Simulation summary

1. Ru2Sb3P (Pm): r2SCAN calculated least direct gap 0.58 eV, calculated band gap with spin-orbit coupling 0.05 eV
2. Mg₄Se₃S (Pm-3m, #221), n-type carriers: r²SCAN + spin-orbit coupling highest power factor over relaxation time (with a coefficient of at least 100 microvolt per K, 300 K) 2.9 ×10¹⁰ W/(m K² s), highest power factor over relaxation time (with a coefficient of at least 100 microvolt per K, 600 K) 17 ×10¹⁰ W/(m K² s)
3. BaTe₃O₇ (P2₁/c, #14): r2SCAN field gradient Vzz (Ba) 6.85 ×10²¹ V/m², field gradient's asymmetry (Ba) 0.14, quadrupole coupling size (Ba) 39.1 MHz, highest NQR line (Ba) 19.6 MHz
4. Li₄Si₂H (Cmmm, #65), (001)-oriented surface, top layer Li₃H, then LiSi₂: r2SCAN work function 3.3 eV
5. SrSn₂As₂(0001)/BiF₃(100) interface: r²SCAN+rVV10 (remark: this method failed a lab check: work of separation) work of separation 0.37 J/m²
6. 3R beta-CuSCN (R3m), interstitial N: r²SCAN with HSE06 band edges unpaired electrons (charge +1) 0.00, unpaired electrons (charge 0) 1, unpaired electrons (charge -1) 0.00, unpaired electrons (charge -2) 1, unpaired electrons (charge -3) 0.00
7. Y₄PTe₂S (P2/m, #10): r²SCAN+rVV10 shear modulus 50.0 GPa, Young's modulus 124 GPa, Poisson ratio 0.24, density 5.55 g/cm³, hydrostatic bulk modulus 79.4 GPa, universal anisotropy index 0.94
8. crystalline Sc on amorphous Al2O3 with 4.5 O/nm² between them: r2SCAN (remark: a learned potential made the glass) work function of the parted electrode 3.216 eV, unrelaxed work of separation 3.728 J/m²
9. Sc6Ru5Au (Immm): r2SCAN bulk modulus 147 GPa
10. VTe3 (Cmcm): r²SCAN+rVV10 layer spacing in the crystal 6.76 Å, shortest contact between layers 3.98 Å
11. Pd₅Ni₄ (Immm, #71): r2SCAN bulk modulus 179 GPa
12. Al₃GaN₄ (Cm, #8), Alᵢ: HSE06 transition level above valence band (0/-1) 4.64 eV, transition level below conduction band (0/-1) 0.25 eV
13. ζ-Nb₂O₅, V_{Nb}: r²SCAN with HSE06 band edges (remark: further charges may be stable) unpaired electrons (charge +3) 0.00, unpaired electrons (charge +2) 3, unpaired electrons (charge 0) 1, unpaired electrons (charge -1) 2, unpaired electrons (charge -5) 0.00
14. GaScO₃ (R3c, #161): r2SCAN density 5.10 g/cm³, energy above competing phases 57 meV/atom, cohesive energy 5.99 eV/atom
15. CrTi2V3(PO4)6 (P1): HSE06 sizes of the largest moments within atomic spheres (Cr) 2.40 μB, sizes of the largest moments within atomic spheres (V) 1.50 μB, sizes of the largest moments within atomic spheres (Ti) 0.72 μB
16. BiPd₃ (I4/mmm, #139): r2SCAN permittivity at 633 nm (ε1) -3.9, permittivity at 633 nm (ε2) 23
17. Pt₂PdSrGe₂ (P-3m1, #164): r2SCAN bulk modulus 104 GPa
18. SmRh2 (Fd-3m): BEEF-vdW energy of formation -0.7 eV per atom [observed: formation enthalpy = -197 kJ/mol (by direct synthesis calorimetry)]
19. PtSnHfS₆ (P312, #149), 2D slab, 4-layer: r²SCAN+rVV10+SOC cleavage energy 0.3 J/m²
20. TiSrO₃ (I4/mcm, #140), Li interstitial migration, tetragonal, singly positive: r2SCAN migration barrier (in all three dimensions) 0.72 eV
21. C₉H₇NO₄Zn (C2/c, #15), S_{O}, Wyckoff site 8f, x = 0.21, y = 0.01, z = 0.3, chemical potentials fixed by the decomposition phases: r²SCAN+rVV10 with HSE06 band edges formation energy with Fermi level in mid gap 1.62 eV
22. MgCrVP₂O₈F₂ (P-1, #2), 300 K: r²SCAN+U lattice thermal conductivity within one 100 nm grain (a) 5.9 W/(m K), lattice thermal conductivity within one 100 nm grain (b) 8.2 W/(m K), lattice thermal conductivity within one 100 nm grain (c) 5.0 W/(m K)
23. In2AlSb3 (I-4m2), O on Sb's site, site 4f at 0 0.5 0.58, in the growth that favours it most: r²SCAN+rVV10 with HSE06 band edges formation energy with Fermi level in mid gap 3.11 eV
24. TiAuAl, (11-20) film, about 9 Å thick, with Cd for the outermost Al: PBEsol work function 4.8 eV
25. amorphous Si₆₄N₃₆ (at.%, 2.818 g/cc): r²SCAN+rVV10 (remark: a learned potential made the glass) harmonic heat capacity (100 K) 0.213 J/(g K), harmonic heat capacity (150 K) 0.373 J/(g K), harmonic heat capacity (200 K) 0.508 J/(g K), harmonic heat capacity (250 K) 0.617 J/(g K), harmonic heat capacity (300 K) 0.703 J/(g K), harmonic heat capacity (400 K) 0.824 J/(g K)
26. amorphous Al₄₂.₈₆N₁₄.₂₉O₄₂.₈₆ (at.%), C_{N}, avg. over sites: r2SCAN (remark: the same calculation in HSE06 failed its lab check in oxides; a learned potential made the glass) transition level above valence band (+2/+1) 0.50 eV, transition level above valence band (+1/0) 0.95 eV, transition level above valence band (0/-1) 1.55 eV, transition level above valence band (+2/0) 0.73 eV, transition level above valence band (+1/-1) 1.25 eV
27. Ba2HfSe4 (I4/mmm): r²SCAN + spin-orbit coupling (remark: The undoped crystal's own electrons and holes change the coefficient by 10 μV/K or more up to 10¹⁸ per cm³ at 600 K and up to 10¹⁹ at 900 K, and the second set's often at heavier doping and lower temperature too. Those values, of which some even have their sign reversed, hang on the gap, and on giving electrons and holes the same relaxation time. r2SCAN usually makes a gap too narrow. HSE06 gives these bands a gap of 1.12 eV) undoped Seebeck coefficient (a, 600 K) -566 μV/K, undoped Seebeck coefficient (a, 900 K) -393 μV/K, undoped Seebeck coefficient (c, 600 K) 940 μV/K, undoped Seebeck coefficient (c, 900 K) 715 μV/K
28. KTeF₅ (Pbcm, #57): HSE06 calculated least direct gap 7.01 eV, calculated band gap with spin-orbit coupling 6.79 eV, calculated least direct gap with spin-orbit coupling 6.92 eV
29. C15 Pt₂Pr, holes in the valence band: r²SCAN + spin-orbit coupling (remark: The undoped crystal's own electrons and holes change the coefficient by 10 μV/K or more up to 10²¹ per cm³ at 300 K, up to 10²¹ at 600 K and up to 10²¹ at 900 K, and the second set's often at heavier doping and lower temperature too. Those values hang on the overlap, and on giving electrons and holes the same relaxation time) Seebeck coefficient at 300 K (doping 1e+18 per cm³) 20 μV/K, Seebeck coefficient at 300 K (doping 1e+19 per cm³) 20 μV/K, Seebeck coefficient at 300 K (doping 1e+20 per cm³) 20 μV/K, Seebeck coefficient at 300 K (doping 1e+21 per cm³) 18 μV/K
30. Ga₁₂AgLa₄ (Im-3m, #229): r2SCAN volume 21 Å³ per atom
31. LiMnF4 (P21/c): r²SCAN+U gap slope with pressure -24.9 meV/GPa, calculated gap slope with log volume 1.58 eV, calculated least direct gap slope with log volume 1.24 eV, log moment slope with log volume 0.04, hydrostatic bulk modulus 63.4 GPa
32. PtSn₂Se₆ (P-31m, #162): rVV10 (remark: without LO-TO splitting) top optical phonon 214 cm⁻¹